compound, space group, system, method, energy of Mn²⁺'s emission [eV]
cubic Ag2ZnCl4, Fd-3m, ion: Mn2+, "a hybrid's calculation of manganese's light (HSE06 ΔSCF on r²SCAN+U's structure, scaled to measurement)", 2.4
orthorhombic TlCaCl3 (thallium calcium chloride), Pnma, -, "a hybrid's calculation of manganese's light (HSE06 ΔSCF on r²SCAN+U's structure, scaled to measurement)", 2.167
tetragonal Ca5Mg4(AsO4)6, I4122, -, "a hybrid's calculation of manganese's light (HSE06 ΔSCF on r²SCAN+U's structure, scaled to measurement)", 2.01
orthorhombic KAg3Zn2Cl8, Pmn21, -, "a hybrid's calculation of manganese's light (HSE06 ΔSCF on r²SCAN+U's structure, scaled to measurement)", 2.31
Mg3(SO4)2(SeO4), Cmcm, -, "a hybrid's calculation of manganese's light (HSE06 ΔSCF on r²SCAN+U's structure, scaled to measurement)", 1.77
Ca2AlTaO6, P21/c, "ion: Mn2+, site: Ca", "a hybrid's calculation of manganese's light (HSE06 ΔSCF on r²SCAN+U's structure, scaled to measurement)", 2.028
rhombohedral Ca3Al2O6 (tricalcium aluminate), R3, -, "a hybrid's calculation of manganese's light (HSE06 ΔSCF on r²SCAN+U's structure, scaled to measurement)", 1.693
orthorhombic Ca2SnO4 (calcium orthostannate), Pbam, -, "a hybrid's calculation of manganese's light (HSE06 ΔSCF on r²SCAN+U's structure, scaled to measurement)", 1.758